composition	volume of the conventional unit cell (measured)
DyPdAl (P-62m, Z = 3, 295 K, XRD)	177.2 Å³, or 19.69 Å³ per atom
Po (α (cubic), Pm-3m, 1 atom)	37.66 Å³, or 37.66 Å³ per atom